Ca2Ga3Al4Ge (space group P-4m2) / r²SCAN / ε′(633 nm): 8.6 / ε_2 at 633 nm: 28
Pb₃BaO₄ (space group P-62c) / r²SCAN / theoretical E_g^dir (with SOC): 2.39 eV
filled skutterudite Os₄NdSb₁₂, recoil-free γ-ray resonance absorption by antimony-121 / r²SCAN / δ_IS (Sb, rel. to InSb): 0.05 mm/s / eQV_zz(Sb): 8.85 mm/s / zz component of the Sb electric-field-gradient tensor in its principal axis system: -20.2 ×10²¹ V/m² / asymmetry parameter of the electric field gradient at Sb: 0.47
Ag2MnP2S6 (space group C2/c) / r2SCAN+rVV10 and HSE06 / frequency of the most intense IR-active phonon: 552 cm-1 / integrated molar absorption coefficient of the strongest IR band: 947 km/mol / infrared intensity sum: 2968 km/mol / maximum polar-mode LO frequency ω_LO: 584 cm-1
α-Hf2O(PO4)2 (space group C2/m), electrons / HSE06 + SOC / thermopower S with 1e+18 carriers/cm³ at 300 K: -634 uV/K / thermopower S with 1e+19 carriers/cm³ at 300 K: -435 uV/K / thermopower S with 1e+20 carriers/cm³ at 300 K: -239 uV/K / thermopower S with 1e+21 carriers/cm³ at 300 K: -56 uV/K
InGeTe₃ (space group P-31m), conduction electrons / HSE06 + SOC / thermopower S with 1e+18 carriers/cm³ at 300 K: -474 uV/K / thermopower S with 1e+19 carriers/cm³ at 300 K: -285 uV/K / thermopower S with 1e+20 carriers/cm³ at 300 K: -122 uV/K / thermopower S with 1e+21 carriers/cm³ at 300 K: -31 uV/K
GaZnAu₁₄ (space group Cmmm) / r²SCAN / per-atom electron population of the occupied Au(5d) states: 9.8 / occupied Au 5d band center relative to the Fermi level: -4.51 eV / per-atom electron population of the occupied Zn(3d) states: 10 / occupied Zn 3d band center relative to the Fermi level: -7.85 eV / per-atom electron population of the occupied Ga(4s) states: 1.4 / occupied Ga 4s band center relative to the Fermi level: -6.75 eV
amorphous Ge38Sb29Se33 / r2SCAN+rVV10 (remark: a learned potential made the glass; this method failed its lab check; its conductivities tend to be low) / thermal conductivity at 300 K from Allen-Feldman theory: 0.181 W m-1 K-1 / heat diffusivity at 300 K: 0.126 mm²/s
MgCs₂C₂O₆ (space group R-3m) / PBEsol (remark: doubtful) / orientationally averaged effective hole mass (harmonic average): 1.855 m_e
Cu₃LaS₃ (space group P-31m) / r²SCAN / Frohlich constant for electrons: 0.934 / electron polaron binding energy E_p: 29 meV / electron polaron mass: 0.99 m_e / Fröhlich polaron coupling constant for holes: 0.852 / polaronic binding energy of a hole: 27 meV / effective mass of the hole polaron: 0.91 m_e
C₅H₉N₃O₂ (space group P2₁/c) / r2SCAN+rVV10 / atomic volume: 8.6 Å^3/atom; vs experimental value: volume 9.43 Å³/atom (296 K, diffraction)
wolframite-type MoMnO₄ (space group P2/c) / r²SCAN / stabilisation energy of spiral magnetic order with respect to the lowest-energy collinear order: 0.0 meV per magnetic atom / turn angle per unit length of the magnetic spiral: 0 ° per nm / deviation from collinearity of the nearest mutually rotated spins in the spin spiral: 0.00 degrees / relative reduction in the energy cost of a spin twist due to competing magnetic couplings: 25 %